Calculations on orthorhombic SbBrF2 (Ama2, orthorhombic) with r2SCAN+rVV10 yield a mass density of 4.64 g cm⁻³, an energy relative to competing phases of 38 meV atom⁻¹ and an energy of cohesion of 3.37 eV atom⁻¹.
With r²SCAN, we obtain for Mn7Ga (Im-3m) a net magnetization of 0.48 μB per atom.
Calculations on fluorite-type CoSi2 with PBE yield a volume per atom of 12.8 Å3/atom. Experimentally, it has a volume of 12.87 Å³/atom (diffraction).
Calculations on tetragonal HoTa4C5 (I4/m, tetragonal) with PBEsol, Reuss's bound at 300 K yield a Reuss-averaged bulk modulus at 300 K (PBEsol) of 288 GPa.
Calculations on tetragonal SrRe2O8 (I4/m, tetragonal) with HSE06 yield a calculated minimum vertical gap between the valence and conduction bands of 5.78 eV.
With PBEsol, we obtain for hexagonal SrGa2 (P6/mmm, hexagonal) a DOS near E_F (about ±0.2 eV) of 0.452 states/eV per atom, a ⟨v_F⟩ of 5.297 10⁵ m/s, a polycrystalline shear modulus in the Voigt-Reuss-Hill approximation of 34.33 GPa, a VRH-averaged elastic modulus E of 82.77 GPa, a c11 of 113.7 GPa and a c12 of 27.82 GPa.
Calculations on YAuZn (Pnma) (wavelength: 633, thickness: 10) with PBEsol, from the optical spectrum yield an intraband plasma frequency of 4.01 eV.
Calculations on monoclinic Pb2InNbO6 (P21/c, monoclinic) with r²SCAN yield a heat of formation of -2.01 eV atom⁻¹.
With DD-r2SCANH with spin-orbit coupling, we obtain for monoclinic K2HfO3 (C2/m, monoclinic) an energy by which the lowest direct gap exceeds the band gap with the DD-r2SCANH functional of 0.00 eV.
Calculations on tetragonal ScFeC (P42/mmc, tetragonal) with PBE yield a mass density of 4.77 g cm⁻³, an energy relative to competing phases of 88 meV atom⁻¹, an energy of cohesion of 5.91 eV atom⁻¹ and a N(E_F) of 0.47 per eV per atom.
Calculations on orthorhombic ordered Ta0.5Nb0.5SeCl (Pmn21, orthorhombic) with r²SCAN yield a r2SCAN electronic dielectric constant of 10.72.
With PBEsol, we obtain for tetragonal Hf2Ge (I4/mcm, tetragonal) (+0.75% equibiaxial strain in (001)) a ρ_ph(300 K) in the ab plane of 37.84 μΩ-cm, a phonon-limited resistivity along the c axis at 300 K of 13.97 μΩ-cm, a λ_ep of 0.287 and an electronic MFP λ_e (T = 300 K) of 8.799 nm. Experimentally, unstrained Hf2Ge (I4/mcm) has a resistivity of 40 μΩ cm (polycrystal, 293 K, four-probe).
With PBE, we obtain for orthorhombic CsFeS2 (Immm, orthorhombic) a mass density of 3.53 g cm⁻³, an energy relative to competing phases of -59 meV atom⁻¹ and an energy of cohesion of 3.84 eV atom⁻¹. In the lab, it shows a density of 3.64 g/cm³ (X-ray density, X-ray diffraction).
With PBE, we obtain for rhombohedral Na4Al3I13 (R3m, rhombohedral) a mass density of 1.94 g cm⁻³, an energy relative to competing phases of 20 meV atom⁻¹ and an energy of cohesion of 2.51 eV atom⁻¹.
With PBEsol, we obtain for tetragonal Ba2PtIrN2 (P4/mmm, tetragonal) a heat of formation of -0.66 eV atom⁻¹.
With PBEsol, we obtain for hexagonal TiWN2 (P-6m2, hexagonal) (remark: doubtful) an unscreened plasma frequency along c of 1.257 eV.
Calculations on hexagonal AcN (P63mc, hexagonal) with HSE06 yield a calculated band gap of 0.85 eV.
With PBEsol, we obtain for zinc-blende AlP (F-43m, cubic) (uniaxially strained by -1% along [001]) a lowest zone-center optical phonon frequency (negative if imaginary) of 434.2 1/cm, a κ_l,avg (300 K) of 85.15 W/(m·K), a κ_L perpendicular to c at 300 K of 86.48 W/(m·K), a c-axis phonon thermal conductivity κ_ph at T = 300 K of 82.48 W/(m·K) and a direction-averaged lattice contribution to the thermal conductivity at 300 K with every element isotopically pure of 85.15 W/(m·K). In experiments on unstrained AlP (F-43m), the thermal conductivity is 0.9 W/(cm K) (300 K). In experiments on unstrained AlP (zincblende, F-43m), the thermal conductivity is 90 W/(m K) (298 K).
Calculations on KReO4 (I41/amd) with r²SCAN yield a static ε_r of 4.1.
With PBEsol, we obtain for BaHgSbH (P3m1) an average linear CTE at 300 K from full quasi-harmonic PBEsol calculations of 18.9 10⁻⁶/K and a fraction of the positive thermal expansion canceled by negative-Grüneisen modes at 300 K (PBEsol) of 0.0 %.
With PBEsol, we obtain for trigonal ordered Ga0.5In0.5N (P3m1, trigonal) an incompressibility of 156 GPa.
With r2SCAN+U+rVV10, we obtain for Pb2MnNbO6 (Cm) a net magnetization of 0.00 μB per atom.
Calculations on rhombohedral AlGaMgO4 (R3m, rhombohedral) with PW91 yield a calculated maximum gap around the Fermi energy of 2.722 eV and a calculated ε(lowest unoccupied) − ε(highest occupied) of 2.722 eV.
With PET-OMAD-S (machine-learned potential), we obtain for rhombohedral MgGeS3 (R-3, rhombohedral) a volume per atom of 18.7 Å3/atom.